Simulation summary

Crystal & Space group & Case & Functional & Atomic volume [Å3/atom] & measured \\
\hline
tetragonal AlF$_2$H$_4$Lu & #139 & - & PBEsol & 14 & - \\
tetragonal manganese orthogermanate (Mn$_2$GeO$_4$) & #82 & - & r2SCAN+U & 14 & - \\
SrSb2S4 & P21/c & - & r2SCAN+rVV10 & 25 & - \\
YCo2Al3 & Imma & - & r2SCAN & 16 & - \\
Ag2 Al1 Cl6 Fe1 I2 & No. 1 & superlattice, 2/2 stacking & PBEsol & 31 & - \\
monoclinic thallium(III) chloride (TlCl$_3$) & #12 & - & r2SCAN+rVV10 & 28 & - \\
rhombohedral F$_4$HK$_5$ & #166 & - & PBEsol & 19 & - \\
tetragonal Ba$_2$LiO$_4$Sc & #123 & - & r2SCAN+D3(BJ)-ATM & 17 & - \\
Rh5Zn & P4/mmm & +2.4% biaxial strain in the (001) plane & r2SCAN & 14 & - \\
tetragonal Ga$_4$YZr & #119 & - & r2SCAN & 19 & - \\
cubic potassium hexabromotellurate & - & - & r2SCAN & 35 & volume = 34.47 Å³/atom (diffraction) \\
rhombohedral FeKLa$_2$O$_6$ & #148 & - & PBEsol & 14 & - \\
monoclinic B$_3$BiCd$_4$O$_{10}$ & #8 & - & HSE06 & 12 & volume = 12.21 Å³/atom (293 K, diffraction) \\
BaAcMnS4 & Cmcm & - & r2SCAN & 24 & - \\
tetragonal AlIr$_2$YZr & #119 & +1.2% uniaxial strain along [001] & mBEEF & 20 & - \\
Ti2NiZn5 & I4/mmm & - & r2SCAN+rVV10 & 14 & - \\